DFT results

- rock-salt PbTe (space group Fm-3m), at 2 GPa: LDA average volume per atom 30.9 Å³/atom; vs lab value: PbTe (Fm-3m) at ambient pressure: volume = 29.18 Å³/atom (diffraction)